At the PET-OMAD-S (machine-learned potential) level, beta-lutetium pyrosilicate (Lu2Si2O7) shows a lowest ω_opt(Γ) (< 0 if imaginary) of 95.18 cm-1, a mean linear expansion coefficient α at 300 K of -1.818 ×10⁻⁶ K⁻¹, a macroscopic Grüneisen parameter at 300 K of -0.325, a Cp(300 K) of 195.8 J/(mol K) and an entropy at 298.15 K of 207.8 J/(mol K). When Lu2Si2O7 (C2/m) is measured, the linear thermal expansion coefficient is 5.4 10⁻⁶/K (polycrystal, 295 to 1523 K, dilatometry up to 1250 °C). According to PET-OMAD-S (machine-learned potential), orthorhombic VPd2 (Immm, no. 71) has a lowest ω_opt(Γ) (< 0 if imaginary) of 138.3 cm-1, a mean linear expansion coefficient α at 300 K of 9.584 ×10⁻⁶ K⁻¹, a macroscopic Grüneisen parameter at 300 K of 2.168, a Cp(300 K) of 71.58 J/(mol K) and an entropy at 298.15 K of 93.60 J/(mol K). At the PET-OMAD-S (machine-learned potential) level, orthorhombic InGaAlP3 (Imm2, no. 44) shows a lowest ω_opt(Γ) (< 0 if imaginary) of 68.18 cm-1, a mean linear expansion coefficient α at 300 K of 3.278 ×10⁻⁶ K⁻¹, a macroscopic Grüneisen parameter at 300 K of 0.445, a Cp(300 K) of 131.10 J/(mol K) and an entropy at 298.15 K of 165.48 J/(mol K). According to PBEsol, CaCu2Si2 (I4/mmm) has a lowest ω_opt(Γ) (< 0 if imaginary) of 107.2 cm-1, a mean linear expansion coefficient α at 300 K of 12.82 ×10⁻⁶ K⁻¹, a macroscopic Grüneisen parameter at 300 K of 1.630, a Cp(300 K) of 116.00 J/(mol K) and an entropy at 298.15 K of 141.95 J/(mol K). At the PET-OMAD-S (machine-learned potential) level, rhombohedral ordered In0.5Al0.5N (R3m, no. 160) shows a lowest ω_opt(Γ) (< 0 if imaginary) of 134.9 cm-1, a mean linear expansion coefficient α at 300 K of 4.069 ×10⁻⁶ K⁻¹, a CTE perpendicular to c at 300 K of 4.917 ×10⁻⁶ K⁻¹, a linear thermal expansion coefficient parallel to the c axis at 300 K of 2.371 ×10⁻⁶ K⁻¹, a macroscopic Grüneisen parameter at 300 K of 0.842 and a Cp(300 K) of 35.72 J/(mol K). At the PET-OMAD-S (machine-learned potential) level, Ag3Sn (Pm-3m) shows a lowest ω_opt(Γ) (< 0 if imaginary) of 92.48 cm-1, a mean linear expansion coefficient α at 300 K of 17.94 ×10⁻⁶ K⁻¹, a macroscopic Grüneisen parameter at 300 K of 2.629, a Cp(300 K) of 102.00 J/(mol K) and an entropy at 298.15 K of 187.00 J/(mol K). When Ag3Sn (Pmmn) is measured, the linear thermal expansion coefficient is 21 10⁻⁶/K (298 to 333 K) and the standard entropy is 187.5 J/(mol K) (298.15 K, solid-state EMF at 327-427 K). According to PBEsol, AlB2-type zirconium diboride (ZrB2) (P6/mmm, no. 191) has a lowest ω_opt(Γ) (< 0 if imaginary) of 461.9 cm-1, a mean linear expansion coefficient α at 300 K of 4.673 ×10⁻⁶ K⁻¹, a CTE perpendicular to c at 300 K of 4.154 ×10⁻⁶ K⁻¹, a linear thermal expansion coefficient parallel to the c axis at 300 K of 5.710 ×10⁻⁶ K⁻¹, a macroscopic Grüneisen parameter at 300 K of 1.334 and a Cp(300 K) of 48.21 J/(mol K). When ZrB2 (P6/mmm) is measured, the linear thermal expansion coefficient is 5.9 10⁻⁶/K (300 to 1300 K), the linear thermal expansion coefficient is 6.8 10⁻⁶/K (hexagonal, in the basal plane, 298 to 1273 K), the linear thermal expansion coefficient is 5.9 10⁻⁶/K (along c, 300 K, high-temperature X-ray powder diffraction) and the heat capacity is 48.6 J/(mol K) (298 K). According to PBEsol, MgAg2Al (Fm-3m) has a lowest ω_opt(Γ) (< 0 if imaginary) of 93.58 cm-1, a mean linear expansion coefficient α at 300 K of 19.63 ×10⁻⁶ K⁻¹, a macroscopic Grüneisen parameter at 300 K of 2.324, a Cp(300 K) of 98.56 J/(mol K) and an entropy at 298.15 K of 148.36 J/(mol K). According to PET-OMAD-S (machine-learned potential), tetragonal ordered In0.75Al0.25P (P-4m2, no. 115) has a lowest ω_opt(Γ) (< 0 if imaginary) of 60.31 cm-1, a mean linear expansion coefficient α at 300 K of 4.732 ×10⁻⁶ K⁻¹, a macroscopic Grüneisen parameter at 300 K of 0.646, a Cp(300 K) of 44.50 J/(mol K) and an entropy at 298.15 K of 59.24 J/(mol K). At the PET-OMAD-S (machine-learned potential) level, chalcopyrite CuTlSe2 shows a lowest ω_opt(Γ) (< 0 if imaginary) of 44.70 cm-1, a mean linear expansion coefficient α at 300 K of 8.745 ×10⁻⁶ K⁻¹, a macroscopic Grüneisen parameter at 300 K of 0.906, a Cp(300 K) of 97.00 J/(mol K) and an entropy at 298.15 K of 172.64 J/(mol K). As measured, CuTlSe2 (I-42d) has a standard entropy of 180 J/(mol K) (at 298 K, by electromotive force measurements). According to PBEsol, tetragonal ScAu2 (I4/mmm, no. 139) has a lowest ω_opt(Γ) (< 0 if imaginary) of 98.17 cm-1, a mean linear expansion coefficient α at 300 K of 11.79 ×10⁻⁶ K⁻¹, a CTE perpendicular to c at 300 K of 11.62 ×10⁻⁶ K⁻¹, a linear thermal expansion coefficient parallel to the c axis at 300 K of 12.15 ×10⁻⁶ K⁻¹, a macroscopic Grüneisen parameter at 300 K of 2.175 and a Cp(300 K) of 74.19 J/(mol K). According to PBEsol, hexagonal BaAuAs (P63/mmc, no. 194) has a lowest ω_opt(Γ) (< 0 if imaginary) of 51.84 cm-1, a mean linear expansion coefficient α at 300 K of 14.59 ×10⁻⁶ K⁻¹, a CTE perpendicular to c at 300 K of 12.71 ×10⁻⁶ K⁻¹, a linear thermal expansion coefficient parallel to the c axis at 300 K of 18.34 ×10⁻⁶ K⁻¹, a macroscopic Grüneisen parameter at 300 K of 1.631 and a Cp(300 K) of 74.76 J/(mol K).